The first ionisation energy of zirconium is 640 kJ/mol. Americium's first ionisation energy is 576 kJ/mol. What is the first ionisation energy of carbon? It is 1086 kJ/mol. The first ionisation energy of the xenon atom is 1170 kJ/mol.